DFT (r2SCAN) predicts that V6Mo5Al (Immm, #71) has a width of hyperbolic range of 0.00 eV and a mean interband ε2 from 800 to 2500 nm of 70.

r2SCAN+rVV10 predicts that botallackite (copper oxychloride) (for T = 300 K) has a frequency below which heat is carried in 100 nm grains (50%) of 75 cm-1 and a frequency below which heat is carried in 100 nm grains (90%) of 205 cm-1.

DFT (r2SCAN) gives Sr6TiIr2O12 (C2/m) (remark: has imaginary modes) a most imaginary phonon frequency of -81 cm-1.

DFT (r2SCAN) gives Mg4AgGa2 (Cmmm, #65) a states at the Fermi level per eV per atom of its element (Ag 4d) of 0.055, a states at the Fermi level per eV per atom of its element (Ga 4s) of 0.079 and a states at the Fermi level per eV per atom of its element (Ga 4p) of 0.57.

r2SCAN+rVV10 gives TaV3Se8 (R-3m, #166) a layer net moment of 4.1 μB per formula unit, a layer thickness between outermost nuclei of 3.12 Å, a layer strain when freed of 0.0 %, a layer spacing in the crystal of 6.31 Å and a shortest contact between layers of 3.74 Å.

CCSD(T) embedded in RPA+ predicts that interstitial P diffusion in rutile germanium dioxide (+3 charge state) (remark: this method missed its lab check) has a migration barrier (in all three dimensions) of 3.02 eV.

DFT (r2SCAN) predicts that Li2HgP4O12 (P21/c, #14) has a volume of 11.9 Å³ per atom. As measured, it has a volume of 11.84 Å³/atom (diffraction).

HSE06 with spin–orbit coupling predicts that GeSb2Te4 (GST124) (Pbam, #55) has a undoped Seebeck coefficient (300 K) of -81 μV/K, a undoped Seebeck coefficient (600 K) of -50 μV/K and a undoped Seebeck coefficient (900 K) of -46 μV/K.

vdW-DF-cx gives ordered ZrTe0.25S1.75 (Cm, #8) (remark: doubtful) a density of states within about 0.4 eV of the Fermi level of 0.195 states/eV per atom.

DFT (r2SCAN) predicts that ScNiIn5 (P4/mmm, #123) has a formation energy of -0.31 eV per atom.

DFT (r2SCAN) gives MgCu2SiSeTe3 (Cm, #8) (under biaxial strain of +1.5% in the (001) plane) an energy relative to the unstrained cell of 2.403 meV/atom and a mean in-plane stress, positive in tension of 0.967 GPa.

DFT (r2SCAN) gives Y4MgZn2Ga (R-3m) (remark: metallic, and in good metals electrons carry most of the heat) a bulk over shear modulus of 1.72, a longitudinal sound speed of 4.60 km/s, a transverse sound speed of 2.63 km/s, a mean sound speed of 2.92 km/s, a Debye temperature of 303 K and a minimum lattice thermal conductivity of 0.66 W/(m K).

DFT (r2SCAN) gives TiTaB2 (Amm2, #38) an electron phonon coupling lambda of 0.30, a three lowest branches share of lambda of 30 %, a superconducting temperature of 0.00 K, a superconducting temperature anisotropic of 0.00 K, a Sommerfeld coefficient with phonon enhancement of 4.5 mJ/(K² mol of formula units) and a states of both spins at Fermi level of 0.37 per eV per atom.

r2SCAN with spin–orbit coupling predicts that Pb3Zr2TiO9 (P3m1, #156) has a valence spin splitting of 17 meV, a valence spin splitting coefficient α of 0.36 eV Å, a conduction spin splitting of 10 meV and a conduction spin splitting coefficient α of 0.30 eV Å.

r2SCAN+rVV10 gives Sr3Se2S (P-3m1, #164) a hole mass (in the ab plane) of 0.82 m_e and a hole mass (along c) of 1.0 m_e.

hybrid DFT (HSE06) predicts that LuBiH2O2S2 (Pm, #6) has a computed band gap of 3.18 eV.

the study of a defect (r2SCAN, against HSE06's band edges, with one trapped carrier's self-interaction removed) predicts that a Li_Mg center in RbMgAs (P4/nmm, #129) has a defect's formation energy in mid-gap, under the growth that favours it of 0.07 eV.

r2SCAN+U gives CaMnTi2O6 (R3) a magnetic moment of 0.00 μB per atom.

hybrid DFT (HSE06) predicts that ordered LiBaSb0.5P0.5 (P-6m2, #187) has a computed least direct gap of 1.41 eV, a computed band gap with spin-orbit coupling of 1.16 eV and a computed least direct gap with spin-orbit coupling of 1.23 eV.

DFT (r2SCAN) predicts that Hf4ZrMnSb2 (I4/mcm) has a shear modulus of 61 GPa and a Young's modulus of 157 GPa.

r2SCAN with HSE06 band edges gives interstitial Al in θ-Al2O3 (C2/m) (remark: further charges may be stable) an emission width at 300 K (hole capture at charge +1) of 0.98 eV.

r2SCAN+U+rVV10 gives KCdFe2Br8 (C2/m, #12) a site moments (Fe) of 3.72 μB.

DFT (r2SCAN) gives dilute-limit Cu incorporation in Ta5Ru6Rh (Immm, #71) a heat of solution of Cu of -0.20 eV, a heat of solution of Cu at saturation of -0.14 eV, a change of volume by one atom of Cu of -8.1 Å³ and an excess of the heat at saturation over that from the element of 0.07 eV.

DFT (r2SCAN) predicts that ZnS (zinc sulfide) (P3m1, #156) has an electron density of states mass of 0.20 m_e, an effective density of conduction states at 300 K of 2.3e+18 per cm³, a distance to the next conduction band of 0.01 eV, a hole mass of 1.2 m_e, a hole density of states mass of 1.8 m_e and an effective density of valence states at 300 K of 6.1e+19 per cm³. Experimentally, ZnS (phase not stated) has a hole mass of 0.58 m_e.